Within r²SCAN+rVV10, triclinic C6H20FeN14O8 (P-1) is found to have a shear modulus of 9.4 GPa, a Young's modulus of 24.9 GPa, a Poisson ratio of 0.33, a density of 1.77 g/cm³, a hydrostatic bulk modulus of 18.1 GPa and a universal anisotropy index of 5.5.

cubic Cd8Pt4Ca3 (Fm-3m) was studied in r²SCAN, where its shear modulus equals 26.8 GPa, its Young's modulus equals 72.9 GPa, its Poisson ratio equals 0.36, its density equals 9.62 g/cm³, its hydrostatic bulk modulus equals 86.8 GPa and its universal anisotropy index equals 1.8.

Within r²SCAN, tetragonal SnMg8 (I4/mmm) is found to have a shear modulus of 21.7 GPa, a Young's modulus of 55.6 GPa, a Poisson ratio of 0.28, a density of 2.56 g/cm³, a hydrostatic bulk modulus of 42.3 GPa and a universal anisotropy index of 0.09.

orthorhombic SnScAuS3 (Cmcm) was studied in r²SCAN, where its shear modulus equals 28.2 GPa, its Young's modulus equals 72.3 GPa, its Poisson ratio equals 0.28, its density equals 5.64 g/cm³, its hydrostatic bulk modulus equals 50.4 GPa and its universal anisotropy index equals 1.2.

monoclinic RuYCa2O6 (P21/c) was studied in r²SCAN, where its shear modulus equals 75.3 GPa, its Young's modulus equals 194 GPa, its Poisson ratio equals 0.29, its density equals 4.78 g/cm³, its hydrostatic bulk modulus equals 153 GPa and its universal anisotropy index equals 0.34.

Within r²SCAN, hexagonal Sn2Al3PtSc3 (P-62m) is found to have a shear modulus of 56.1 GPa, a Young's modulus of 141 GPa, a Poisson ratio of 0.26, a density of 6.11 g/cm³, a hydrostatic bulk modulus of 95.4 GPa and a universal anisotropy index of 0.31.

Within r²SCAN, KZn4P3 (R-3m) is found to have a shear modulus of 36.0 GPa, a Young's modulus of 89.1 GPa, a Poisson ratio of 0.24, a density of 4.10 g/cm³, a hydrostatic bulk modulus of 54.1 GPa and a universal anisotropy index of 0.64.

tetragonal CuPd9Mg2 (P4/mmm) was studied in r²SCAN, where its shear modulus equals 45.0 GPa, its Young's modulus equals 123 GPa, its Poisson ratio equals 0.37, its density equals 9.99 g/cm³, its hydrostatic bulk modulus equals 154 GPa and its universal anisotropy index equals 1.3.

Within r²SCAN, tetragonal Pt5GeSb (P4/mmm) is found to have a shear modulus of 28.4 GPa, a Young's modulus of 81.4 GPa, a Poisson ratio of 0.43, a density of 16.4 g/cm³, a hydrostatic bulk modulus of 197 GPa and a universal anisotropy index of 4.5.

Sr9As4S15 (R3m) was studied in r²SCAN+rVV10, where its shear modulus equals 22.9 GPa, its Young's modulus equals 58.2 GPa, its Poisson ratio equals 0.27, its density equals 3.63 g/cm³, its hydrostatic bulk modulus equals 42.1 GPa and its universal anisotropy index equals 0.25.

Within r²SCAN+rVV10, rhombohedral GaTe (gallium telluride) (R3m) is found to have a shear modulus of 17.3 GPa, a Young's modulus of 42.4 GPa, a Poisson ratio of 0.23, a density of 5.40 g/cm³, a hydrostatic bulk modulus of 22.3 GPa and a universal anisotropy index of 2.3. When GaTe (C2/m) is measured, the bulk modulus is 36.1 GPa (high-pressure diffraction). When GaTe (monoclinic, C2/m) is measured, the density is 5.44 g/cm³.

orthorhombic ZnIr3B2 (Pmma) was studied in r²SCAN, where its shear modulus equals 99.9 GPa, its Young's modulus equals 264 GPa, its Poisson ratio equals 0.32, its density equals 15.6 g/cm³, its hydrostatic bulk modulus equals 243 GPa and its universal anisotropy index equals 1.1.

Within r²SCAN, alpha-praseodymium metaborate is found to have a shear modulus of 59.7 GPa, a Young's modulus of 156 GPa, a Poisson ratio of 0.31, a density of 4.33 g/cm³, a hydrostatic bulk modulus of 125 GPa and a universal anisotropy index of 3.2.

tetragonal AuAgLaGe2 (I-4m2) was studied in r²SCAN, where its shear modulus equals 44.9 GPa, its Young's modulus equals 116 GPa, its Poisson ratio equals 0.30, its density equals 9.38 g/cm³, its hydrostatic bulk modulus equals 94.4 GPa and its universal anisotropy index equals 0.28.

Ir (iridium) was studied in r²SCAN, where its shear modulus equals 240 GPa and its Young's modulus equals 594 GPa. When it is measured, the shear modulus is 214 GPa and the Young's modulus is 524 GPa (annealed).

rhombohedral Rh2MgBa (R-3m) was studied in r²SCAN, where its shear modulus equals 25.4 GPa, its Young's modulus equals 67.2 GPa, its Poisson ratio equals 0.32, its density equals 6.10 g/cm³, its hydrostatic bulk modulus equals 60.2 GPa and its universal anisotropy index equals 2.6.

Within r²SCAN, MgCuGe (P4/nmm) is found to have a shear modulus of 40.4 GPa, a Young's modulus of 104 GPa, a Poisson ratio of 0.29, a density of 5.43 g/cm³, a hydrostatic bulk modulus of 82.6 GPa and a universal anisotropy index of 0.09.

orthorhombic Pd2IrMg8 (Immm) was studied in r²SCAN, where its shear modulus equals 32.0 GPa, its Young's modulus equals 83.9 GPa, its Poisson ratio equals 0.31, its density equals 5.02 g/cm³, its hydrostatic bulk modulus equals 73.7 GPa and its universal anisotropy index equals 1.0.

Ba4Fe2S4I5 (I4/m) was studied in r²SCAN+rVV10, where its shear modulus equals 17.0 GPa, its Young's modulus equals 43.1 GPa, its Poisson ratio equals 0.27, its density equals 4.86 g/cm³, its hydrostatic bulk modulus equals 31.1 GPa and its universal anisotropy index equals 0.14.

Within r²SCAN, orthorhombic Ca2Sn (dicalcium stannide) (Pnma) is found to have a shear modulus of 19 GPa and a Young's modulus of 49 GPa.

Within r²SCAN, SrPt2Ga (R-3m) is found to have a shear modulus of 52.7 GPa, a Young's modulus of 138 GPa, a Poisson ratio of 0.31, a density of 11.9 g/cm³, a hydrostatic bulk modulus of 121 GPa and a universal anisotropy index of 0.23.

rhombohedral MnZnTe2 (R3m) was studied in r²SCAN+rVV10, where its shear modulus equals 17 GPa and its Young's modulus equals 46 GPa.

MgNi2Sn (Fm-3m) was studied in r²SCAN, where its shear modulus equals 55 GPa and its Young's modulus equals 145 GPa.

Within r²SCAN, Y4PdPt3 (Pm) is found to have a shear modulus of 33.7 GPa, a Young's modulus of 91.2 GPa, a Poisson ratio of 0.36, a density of 9.84 g/cm³, a hydrostatic bulk modulus of 103 GPa and a universal anisotropy index of 0.51.

Within r²SCAN, tetragonal Ga3Ni4Ti (P4/mmm) is found to have a shear modulus of 62.4 GPa, a Young's modulus of 168 GPa, a Poisson ratio of 0.34, a density of 8.36 g/cm³, a hydrostatic bulk modulus of 179 GPa and a universal anisotropy index of 2.2.

Within r²SCAN, orthorhombic MnCrK2H7 (Pca21) is found to have a shear modulus of 11 GPa and a Young's modulus of 28 GPa.

Within r²SCAN+rVV10, tetragonal SnHgCuAgSe4 (I-4) is found to have a shear modulus of 15.3 GPa, a Young's modulus of 42.1 GPa, a Poisson ratio of 0.38, a density of 6.46 g/cm³, a hydrostatic bulk modulus of 57.5 GPa and a universal anisotropy index of 0.96.

Within r²SCAN, orthorhombic GaTi4C2 (Cmcm) is found to have a shear modulus of 121 GPa, a Young's modulus of 295 GPa, a Poisson ratio of 0.22, a density of 5.21 g/cm³, a hydrostatic bulk modulus of 178 GPa and a universal anisotropy index of 0.28.

Within r²SCAN, ReCoAlSi (F-43m) is found to have a shear modulus of 107 GPa and a Young's modulus of 280 GPa.

SrGe2O5 (Pbam) was studied in r²SCAN, where its shear modulus equals 82 GPa and its Young's modulus equals 210 GPa.

Within r²SCAN, LiNiF3 (R-3c) is found to have a shear modulus of 39 GPa and a Young's modulus of 102 GPa.

Within r²SCAN, tetragonal Pt9Cr2Ti (P4/mmm) is found to have a shear modulus of 98.6 GPa, a Young's modulus of 260 GPa, a Poisson ratio of 0.32, a density of 17.7 g/cm³, a hydrostatic bulk modulus of 243 GPa and a universal anisotropy index of 0.16.